Simulation summary

Calculations on Sr2GeSe4 (100) (Ama2)/CaF2 (110) (Fm-3m) with r2SCAN+rVV10 yield an ideal work of separation of 0.59 J m⁻², a shortest interatomic distance across the interface of 2.44 Å and an interfacial dipole shift of 1.00 eV. With AM05, we obtain for MnSiAl (space group P42/mmc) a N(E) within ~0.2 eV of EF of 0.531 states/eV per atom, a spin polarization P close to the Fermi level of -4.39 % and a largest single-site spin moment (m_max) of 0.963 μB. Calculations on the tetragonal RhTa8(110) surface (space group I4/mmm) with the study of adsorption in HSE06 (starting from r2SCAN's structures) (remark: on one of two sides that nearly tie) yield an Ead of H using HSE06 of -1.128 eV. Calculations on Gd2H4S (space group R-3m) with r2SCAN shifted to the HSE06 gap yield a refractive index perpendicular to the c axis at 589 nm of 3.13 and a real part of the refractive index for E ∥ c at 589 nm of 2.70. With r2SCAN, we obtain for tetragonal Au2Zr2Mg (space group P4/mbm) a ħω_p (intraband, unscreened) of 3.29 eV, a lowest bare plasma energy over all polarisations of 2.54 eV, a lowest plasmon excitation energy of 13.38 eV, a plasmonic figure of merit −ε′/ε″ at 633 nm of 0.17, an αs (opaque sample) of 41 % and a visible light transmittance of a 10 nm film of 26 %. With r2SCAN+rVV10, we obtain for the 2D heterostructure In2Se3-tet/GaS an interfacial binding energy (Eb) of 11.93 meV/Å², a d_int of 3.544 Å and a dipole-induced potential step at the interface of 0.028 eV. Calculations on Pb(001) on BeAl2O4(101) (olivine structure) with r2SCAN+rVV10 (remark: this method failed a lab check: a work of adhesion's change between two substrates) yield an ideal work of separation of 0.53 J m⁻², an effective work of adhesion min(W_sep, 2γ_metal) of 0.53 J m⁻² and an equilibrium contact angle of 82 deg. Calculations on rhombohedral InZn2La4 (space group R-3m) with r2SCAN yield a maximum ρλ over the transport axes of 39.6 ×10⁻¹⁶ Ω m². With HSE06, we obtain for cubic AlRhRuSi (space group F-43m) a computed band gap of 0.00 eV. With r2SCAN, we obtain for rhombohedral ZrScAs2 (space group R-3m) a 400–700 nm absorption cross section per volume of a sphere in water in the small-particle limit of 13 μm²/μm³ and a 700–1350 nm absorption cross section per volume of a sphere in water in the small-particle limit of 12 μm²/μm³. Calculations on cubic Ga2IrCr (space group Fm-3m) with r2SCAN yield a ħω_p (intraband, unscreened) of 4.26 eV, a lowest plasmon excitation energy of 19.44 eV, an αs (opaque sample) of 49 %, a visible light transmittance of a 10 nm film of 30 % and an average imaginary part of the interband relative permittivity (800–2500 nm) of 25. With r2SCAN with spin–orbit coupling, we obtain for hole carriers in PbFCl-type ZrOS a 900 K Seebeck coefficient when doped to 1e+18 carriers per cubic centimeter of 642 μV K⁻¹, a 900 K Seebeck coefficient when doped to 1e+19 carriers per cubic centimeter of 450 μV K⁻¹, a 900 K Seebeck coefficient when doped to 1e+20 carriers per cubic centimeter of 260 μV K⁻¹ and a 900 K Seebeck coefficient when doped to 1e+21 carriers per cubic centimeter of 104 μV K⁻¹. With r2SCAN, we obtain for rhombohedral RuIn3Rb3O8 (space group R-3m) a hole effective mass mh* in the (001) plane of 10 m0. With r2SCAN, we obtain for the trigonal Ta2N(0001) surface (space group P-31m) a specific surface energy of 2.82 J m⁻². Calculations on Ti4Fe5Ga (space group P4/mmm) with HSE12 yield a N(E) within ~0.2 eV of EF of 0.153 states/eV per atom. With r2SCAN, we obtain for tetragonal Al6VTi (space group P4/mmm) a m(Ti) of 0.12 μB and a m(V) of 1.81 μB. Calculations on Ca2NiTeO6 (space group P21/c) (temperature: 300) with Boltzmann equation in PBEsol (remark: without scattering by spins) yield an average phonon thermal conductivity at 300 K from Boltzmann transport with the PBEsol functional of 4.62 W m-1 K-1, a lattice thermal conductivity along the least conductive direction at 300 K (BTE, PBEsol) of 4.41 W m-1 K-1 and a max/min anisotropy ratio of κ_lat at 300 K from Boltzmann transport calculations using the PBEsol functional of 1.15. Calculations on SrMg6Ni6 (space group Immm) with r2SCAN yield a spectral position of the reflectivity minimum of 490 nm and a reflectance at the dip minimum of 45 %. Calculations on Sr2Ag3Ga2 (space group Cmcm) with r2SCAN yield a CIE 1976 lightness of 81, an a* of -1, a CIELAB b* of -1 and a CIELAB chroma of 1. Calculations on the rhombohedral Sr3NaSbO6(10-11) surface (space group R-3c) with r2SCAN (remark: may be polar) yield a specific surface energy of 1.25 J m⁻². With r2SCAN, we obtain for monoclinic PtPd5 (space group C2/m) an elastic constant C11 of 294 GPa, an elastic constant C12 of 155 GPa, an elastic constant C13 of 142 GPa, an elastic constant C22 of 292 GPa, an elastic constant C23 of 144 GPa and an elastic constant C33 of 309 GPa. With PBEsol, we obtain for tetragonal Al2CoIr (space group P4/mmm) a N(E) within ~0.2 eV of EF of 0.336 states/eV per atom, a mean Fermi velocity ⟨vF⟩ of 3.701 10⁵ m/s, a spin polarization P close to the Fermi level of 10.66 % and a largest single-site spin moment (m_max) of 0.201 μB. Calculations on tetragonal TiBa2O4 (space group I4/mmm) with PBEsol yield a mean atomic volume of 15.1 Å³/atom. Measurements on TiBa2O4 (P21/c) find a volume of 17.65 Å³/atom (diffraction). Calculations on triclinic TaMnMg2O6 (space group P1) with r2SCAN+U yield a θCW of 9.1 K. Calculations on rhombohedral ReCl3 (space group R-3m) with r2SCAN yield a mean atomic volume of 27.6 Å³/atom. As measured, ReCl3 (R-3m) has a volume of 26.13 Å³/atom (diffraction). With r2SCAN, we obtain for ilmenite-type MgGeO3 (space group R-3) a self-trapped hole level depth of 2.16 eV and a self-trapping energy for holes of 0.814 eV. With HSE06, we obtain for NiGeF4 (space group Pmn21) a computed Eg (direct) of 5.13 eV. Calculations on orthorhombic Ag2Rh2Sr5 (space group Cmce) with r2SCAN yield an enthalpy of formation of -0.19 eV atom⁻¹. Calculations on monoclinic HfU2Li3S6 (space group C2/m) with r2SCAN yield a U spin moment magnitude (with SOC) of 2.23 μB. Calculations on tetragonal LaSCl (space group P4/nmm) with r2SCAN yield a ρ_calc of 4.17 g/cm^3, a formation energy ΔEcp relative to the most competing phases of 26 meV per atom and an E_coh of 5.35 eV atom⁻¹. In experiments on LaSCl (orthorhombic, α-CeSI type, Pbca), the density is 4.16 g/cm³ (X-ray density, X-ray powder diffraction). With r2SCAN, we obtain for Ba2PdPtGa6 (space group R-3m) (remark: metallic, and in good metals electrons carry most of the heat) a bulk-to-shear modulus ratio of 1.87, a speed of longitudinal sound waves of 4.14 km s⁻¹, a shear wave velocity of 2.32 km s⁻¹, an average acoustic velocity of 2.58 km s⁻¹, a Debye temperature of 272 K and a κL,min of 0.61 W m-1 K-1. Calculations on tetragonal Ni2NbSi2 (space group I4/mmm) with LDA yield a lowest q = 0 optical phonon frequency ν_opt (minus sign if imaginary) of 164.2 cm-1.